CuZn2AlS4 [I-42m], electrons by r2SCAN with spin–orbit coupling => Seebeck coefficient at 600 K and a carrier concentration of 1e+18 cm⁻³ -392 μV K⁻¹, Seebeck coefficient at 600 K and a carrier concentration of 1e+19 cm⁻³ -203 μV K⁻¹, Seebeck coefficient at 600 K and a carrier concentration of 1e+20 cm⁻³ -68 μV K⁻¹
tetragonal ordered Sc0.5Al0.5N [P4/mmm], (001) plane strained biaxially by +2.4%, remaining dimensions unchanged by hybrid DFT (HSE06) => computed lowest direct bandgap 1.920 eV, strain energy Es 18.21 meV per atom, ⟨σ∥⟩ (tension positive) 11.64 GPa
gamma-InSe [R3m], at 4.5 GPa by r2SCAN+D3(BJ) => relative volume change -10.72 %
tetragonal AgBS2 [I-42d] by GW (G0W0 from r2SCAN) => computed direct band gap 3.34 eV, QP weight at the VBM 0.78, renormalisation factor Z at the conduction-band minimum 0.81, computed band gap with SOC 3.16 eV, computed spin-orbit-corrected direct band-gap energy 3.33 eV
AgGa4 [Cmcm] by DFT (r2SCAN) => average atomic basin volume of silver from Bader analysis 19.1 Å³, average atomic basin volume of gallium from Bader analysis 18.6 Å³
ZrGeO4 [P4/nbm], +1% biaxial strain in the (001) plane by AK13 (remark: doubtful) => reciprocal of the direction-averaged inverse hole effective mass 2.662 m₀
monoclinic LiInPaSe3 [P21/m] by r2SCAN+rVV10 => 4p-projected electron count per Se site in the occupied bands 4.5, occupied Se 4p band center relative to the valence band maximum -3.03 eV
tetragonal LuAgS2 [I41md] by r2SCAN+rVV10 => volume 20.7 Å³ per atom
monoclinic PdPtTe4 [P2/m] by r2SCAN+rVV10 => real relative permittivity (n² − k²) at 633 nm -16, ε2 at 633 nm 28
tetragonal ordered Mg0.5Hg0.25Zn0.25S [I-42m], self-trapped hole (STH) by DFT (r2SCAN) (remark: no self-trapped carrier was found) => self-trapping energy 0.00 eV
monoclinic NaZnHf2F11 [C2/m] by DFT (r2SCAN) => hole effective mass along the b axis 1.2 m₀
C22H18Br4O4 [C2/m] by r2SCAN+rVV10 => volume 10.8 Å³ per atom [experiment: volume 11.20 Å³/atom (100 K, diffraction)]
monoclinic PoTeSe4 [P2/m] by rVV10 => lowest q = 0 optical phonon frequency ν_opt (minus sign if imaginary) 16.93 cm-1
(001) monoclinic Sr23BeZr4O32 surface [Cm] by DFT (r2SCAN) (remark: may be polar) => surface energy 0.64 J/m^2
SrCu2GeS4 [I-42m] by the study of doping limits (r2SCAN, against HSE06's band edges) => upper limit of the Fermi level under n-type doping, measured down from the CBM 1.39 eV
tetragonal Ba4Zr3O10 [I4/mmm], O monovacancy, site multiplicity 4, Wyckoff letter e, coordinates 0 0 0.07 by hybrid DFT (HSE06) (remark: further charges may be stable) => (2+/+) level relative to the valence band maximum 3.52 eV, (2+/+) level's depth below the conduction band minimum 1.16 eV, (+/0) level relative to the valence band maximum 4.30 eV, (+/0) level's depth below the conduction band minimum 0.38 eV
tetragonal ordered CuIn0.5Al0.5S2 [I-4], hole carriers by r2SCAN with spin–orbit coupling (remark: The undoped crystal's own electrons and holes change the coefficient by 10 μV/K or more up to 10¹⁸ per cm³ at 900 K, and the second set's often at heavier doping and lower temperature too. Those values hang on the gap, and on giving electrons and holes the same relaxation time. r2SCAN usually makes a gap too narrow. HSE06 gives these bands a gap of 2.06 eV) => Seebeck coefficient at 600 K and a carrier concentration of 1e+18 cm⁻³ 758 μV K⁻¹, Seebeck coefficient at 600 K and a carrier concentration of 1e+19 cm⁻³ 560 μV K⁻¹, Seebeck coefficient at 600 K and a carrier concentration of 1e+20 cm⁻³ 364 μV K⁻¹, Seebeck coefficient at 600 K and a carrier concentration of 1e+21 cm⁻³ 179 μV K⁻¹
Fm-3m Cu (110)/P-3m1 La2O2Se (0001) Schottky contact by r2SCAN+rVV10 with HSE06 band edges (remark: this method failed a lab check: a barrier's change between two metals on one substrate) => barrier height ΦBn 1.28 eV, barrier height ΦBp 1.98 eV
Bi2Se2S [R3m], V on Bi's site, site 3a at 0 0 0.2 by r2SCAN+rVV10 with HSE06 band edges => emission linewidth at 300 K for electron capture by the +1 charge state 0.31 eV
tetragonal MgFeGe [P4/nmm] by DFT (r2SCAN) (remark: metallic, and in good metals electrons carry most of the heat) => bulk modulus divided by modulus of rigidity 1.88, longitudinal acoustic velocity 5.31 km s⁻¹, shear wave velocity 2.96 km s⁻¹, mean acoustic wave velocity 3.30 km s⁻¹, Debye temperature TD 389 K, minimum lattice thermal conductivity κ_min 0.98 W/m·K
tetragonal Ta4NbRu3 [P4/mmm] by DFT (r2SCAN) => bulk modulus 253 GPa
CoFe2Se4 [Cm] by DFT (r2SCAN) => elastic shear modulus 35.4 GPa, modulus of elasticity 90.0 GPa, lateral contraction ratio ν 0.27, mass density 6.43 g cm⁻³, bulk modulus 65.8 GPa, universal anisotropic index 0.11
orthorhombic Bi2OS2 [Cmme], Sb atom occupying a S lattice site (4-fold site), 1 out of 12 by r2SCAN+D3(BJ) (remark: doubtful) => total spin moment per cell 0.173 μB, largest atomic spin magnetic moment 0.059 μB
α-ZrSi [Pnma] by DFT (r2SCAN) => mass density 5.61 g cm⁻³, decomposition energy (negative if stable) -102 meV per atom, E_coh 6.16 eV per atom, total density of states (TDOS) at EF 0.22 per eV per atom [experiment: density 5.56 g/cm³ (B27 orthorhombic)]
trigonal BaAg2S2 [P-3m1], H at an interstitial site by DD-RSH-CAM => (+/−) level relative to the valence band maximum 1.84 eV, (+/−) level's depth below the conduction band minimum 0.57 eV
Fm-3m Al (111)/C2/c Ta2O5 (100) junction by r2SCAN+rVV10 => minimum interfacial distance 1.88 Å, interface dipole potential step ΔV -0.432 eV
monoclinic La11Pd4Ge6 [C2/m] by DFT (r2SCAN) => 4s-projected electron count per Ge site in the occupied bands 1.4, centroid of the occupied Ge 4s PDOS (EF = 0) -7.96 eV, 4p-projected electron count per Ge site in the occupied bands 3.0, centroid of the occupied Ge 4p PDOS (EF = 0) -1.63 eV
orthorhombic ordered Ba0.5Sr0.5O2 [Cmmm], biaxially strained by +0.5% in the (100) plane by DFT (LDA) (remark: without LO-TO splitting) => highest optical phonon frequency at Γ 952 cm-1
ZnS [P3m1], Zn vacancy, site 1b at 1/3 2/3 0.13 by r2SCAN with HSE06 band edges => emission linewidth at 300 K for electron capture by the -1 charge state 0.35 eV
Fm-3m NaF (100)/Fm-3m Tl2PtCl6 (100) junction by r2SCAN+rVV10 => ideal work of separation (W_sep) 0.157 J/m^2, minimum interfacial distance 2.95 Å, interface dipole potential step ΔV -0.0511 eV
orthorhombic ordered Mg0.4Cd0.2Zn0.4Se [Imm2], hole carriers by HSE06 with spin–orbit coupling => Seebeck coefficient at 600 K and a carrier concentration of 1e+18 cm⁻³ 579 μV K⁻¹, Seebeck coefficient at 600 K and a carrier concentration of 1e+19 cm⁻³ 382 μV K⁻¹, Seebeck coefficient at 600 K and a carrier concentration of 1e+20 cm⁻³ 191 μV K⁻¹, Seebeck coefficient at 600 K and a carrier concentration of 1e+21 cm⁻³ 69 μV K⁻¹
hexagonal Ti4ZnN2 [P63/mmc] by DFT (r2SCAN) => volume 12.8 Å³ per atom